Calculated properties

As measured, MgS (Fm-3m) at ambient pressure has a volume of 17.61 Å³/atom (diffraction). We ran mBEEF on magnesium monosulfide in #136 (at a pressure of 2 GPa) and found that its volume is 22.7 Å^3/atom.
When La4PdGe in Pmmn is calculated with r2SCAN meta-GGA, the volume is 28.1 Å^3/atom.
When zirconium titanate in #18 is calculated with r2SCAN meta-GGA, the volume is 11.4 Å^3/atom.
In the lab, TeSeO4 (P1) shows a volume of 15.14 Å³/atom (diffraction). We ran MACE-MPA-0+D3(BJ) (machine-learned potential) on TeSeO₄ in #5 and found that its volume is 16.0 Å^3/atom.
When Cu4InGaAl2S8 in Amm2 (-2% uniaxial strain along [100]) is calculated with r2SCAN meta-GGA, the volume is 18.9 Å^3/atom.
We ran DFT (PBEsol) on barium dicarbide in #15 and found that its volume is 22.5 Å^3/atom.
When MoPt in Pmma (-0.5% uniaxial strain along [100]) is calculated with HSE06 hybrid DFT, the volume is 14.9 Å^3/atom.
We ran r2SCAN+rVV10 on CrTa2Se2S4 in R3m and found that its volume is 19.9 Å^3/atom.
We ran r2SCAN+rVV10 on C32H24N2O14Rh2 in P-1 and found that its volume is 10.7 Å^3/atom.
When Rb₂ReBr₂Cl₄ in #139 is calculated with r2SCAN+rVV10, the volume is 28.4 Å^3/atom.
When Hg3(AsO4)Br (P213) is measured, the volume is 16.83 Å³/atom (diffraction). When Hg3(AsO4)Br in P213 is calculated with r2SCAN meta-GGA, the volume is 17.2 Å^3/atom.
We ran r2SCAN meta-GGA on calcium cobalt iron nitride (Ca₂CoFe₂N₃) in #12 and found that its volume is 14.8 Å^3/atom.
As measured, CoF2 (P42/mnm) has a volume of 11.68 Å³/atom (diffraction). We ran HSE06+D3 on cobaltous fluoride in #136 (remark: D3 may have made this false) and found that its volume is 11.6 Å^3/atom.
We ran r2SCAN+rVV10 on K₂AsP in #19 and found that its volume is 28.8 Å^3/atom.
When intermetallic ScCu₅ in #191 is calculated with r2SCAN meta-GGA, the volume is 13.7 Å^3/atom.
When hafnium zirconium silicide (HfZrSi) in #46 is calculated with r2SCAN meta-GGA, the volume is 19.0 Å^3/atom.